Calculated properties

Compound & Symmetry & Case & Method & Remark & Result & lab value \\
\hline
pyrite-type magnesium dioxide & - & magnesium-site rhodium, 1 out of 8 & HSE06 & - & theoretical largest energy gap near the Fermi level 1.839 eV; total spin moment per cell 1 Bohr magnetons; largest on-site spin moment 0.616 Bohr magnetons & MgO2 (Pa-3): optical gap = 4.41 eV (nanostructure, UV-Vis absorption) \\
SnGe$_6$Si & I$\bar{4}$2m, no. 121 & - & HSE06 & - & theoretical smallest valence-to-conduction band separation at the same k-point 0.73 eV; theoretical SOC-corrected band gap 0.45 eV & - \\
Ca4YO(BO3)3 & Cm & at 300 K & r2SCAN & - & isochoric heat capacity Cv 2.30 MJ/(m³ K) & - \\
ZrCrSi & Pnma, no. 62 & (111) slab & r2SCAN & - & surface energy γ 2.17 J m-2 & - \\
Sr$_2$Ag$_3$ZnSn$_4$ & P$\bar{4}$m2, no. 115 & - & r2SCAN & - & bulk modulus B$_0$ 57 GPa & - \\
GdPdZn & P$\bar{6}$2m, no. 189 & - & r2SCAN & - & magnitude of the Zn quadrupole coupling constant 3.69 MHz; Zn NQR frequency ν$_{NQR}$ (highest line) 0.980 MHz & - \\
ilmenite-type zinc metatitanate & - & (0001) slab & r2SCAN+U & - & surface ionization potential 6.57 eV & - \\
Cs2LiScCl6 & R-3m & Li vacancy & r2SCAN+rVV10 with HSE06 band edges & further charges may be stable & full width at half maximum of the emission band at room temperature for electron capture at charge 0 0.72 eV & - \\
PdS2O6F2 & P-3 & - & r2SCAN+rVV10 & - & magnetic polarization J 0.16 T & - \\
EuB$_2$O$_4$Cl & P$\bar{1}$, no. 2 & - & r2SCAN & - & V/N 13.0 Å^3/atom & - \\
CuGaSeS & I2$_1$2$_1$2$_1$, no. 24 & - & HSE06 & - & theoretical smallest valence-to-conduction band separation at the same k-point 1.75 eV; mass per unit volume 4.95 g/cm^3; energy relative to competing phases 9 meV/atom & CuGaSeS (I-42d): band gap = 2.08 eV (experimental value quoted from Samanta) \\
trihafnium tetranitride & Pnma, no. 62 & - & r2SCAN & - & mass per unit volume 11.50 g/cm^3; energy relative to competing phases 28 meV/atom; energy of cohesion 7.35 eV atom⁻¹ & Hf3N4 (cubic (c-Hf3N4), I-43d): density = 13.06 g/cm³ \\
Ca3Cu2Sb3 & Cmcm & - & r2SCAN & - & ρλ along the worst axis 48.2 ×10⁻¹⁶ Ω m² & - \\
Fm-3m Pd(100) on P-1 Nb2Se9(001) & - & - & r2SCAN+rVV10 & this method failed a lab check: work of separation & ideal work of separation 2.08 J m-2 & - \\
Sc$_2$HfSi$_3$O$_{11}$ & Pn$\bar{3}$, no. 201 & - & r2SCAN & - & total magnetic moment per atom 0.00 μB/atom & - \\
Rh$_2$CuZn$_6$ & C2/m, no. 12 & - & r2SCAN & - & 4d-projected electron count per Rh site in the occupied bands 8.8; E$_F$-referenced center of mass of the occupied Rh 4d partial DOS -2.31 eV; 3d-projected electron count per Cu site in the occupied bands 9.8; E$_F$-referenced center of mass of the occupied Cu 3d partial DOS -3.03 eV; 3d-projected electron count per Zn site in the occupied bands 10; E$_F$-referenced center of mass of the occupied Zn 3d partial DOS -7.60 eV & - \\
Ni$_2$MnIrO$_8$ & Cmmm, no. 65 & - & r2SCAN+U & - & Ni-site μ$_{spin}$ magnitude (incl. SOC) 1.61 Bohr magnetons; Mn-site μ$_{spin}$ magnitude (incl. SOC) 2.36 Bohr magnetons; net spin magnetisation including spin-orbit coupling 1.61 μB per formula unit & - \\
Ge$_2$Sb$_2$Se$_5$ & P$\bar{3}$m1, no. 164 & freestanding sheet, layer count 2 & LDA & - & conduction band minimum below the vacuum level 4.98 eV & - \\
La3YSe4 & Cmmm & - & r2SCAN+rVV10 & - & ρλ along the worst axis 13.9 ×10⁻¹⁶ Ω m² & - \\
Ra$_2$SrReO$_6$ & R$\bar{3}$, no. 148 & - & r2SCAN & - & EFG V$_{zz}$ (Ra) -2.48 ×10²¹ V/m²; Ra quadrupolar asymmetry parameter η$_Q$ 0.00; EFG V$_{zz}$ (Sr) 0.32 ×10²¹ V/m²; Sr quadrupolar asymmetry parameter η$_Q$ 0.00; magnitude of the Sr quadrupole coupling constant 2.35 MHz; Sr NQR frequency ν$_{NQR}$ (highest line) 0.392 MHz & - \\
TaMo5 & C2/m & - & r2SCAN+SOC & - & V/N 16.0 Å^3/atom & - \\
PbSe$_3$ & P2$_1$/m, no. 11 & electron transport & HSE06 + SOC & - & absolute Seebeck coefficient S(T = 900 K) at doping level N = 1e+18 cm⁻³ 84 μV K⁻¹; absolute Seebeck coefficient S(T = 900 K) at doping level N = 1e+19 cm⁻³ -52 μV K⁻¹; absolute Seebeck coefficient S(T = 900 K) at doping level N = 1e+20 cm⁻³ -212 μV K⁻¹; absolute Seebeck coefficient S(T = 900 K) at doping level N = 1e+21 cm⁻³ -106 μV K⁻¹ & - \\
cobalt(II) chromite spinel & - & - & r2SCAN+U & - & 300 K effective density of valence-band states N$_V$ 2.9e+21 per cm³; separation of the two highest valence bands in the VBM spin channel 0.00 eV; separation of the valence-band edges of the two spin channels 0.85 eV & - \\
PtNi$_2$Ga & I$\bar{4}$m2, no. 119 & neutral antisite gallium on the platinum sublattice, 32 atoms/cell & r2SCAN+rVV10 & - & density of states within about 0.4 eV of the Fermi energy 0.930 states/eV per atom & - \\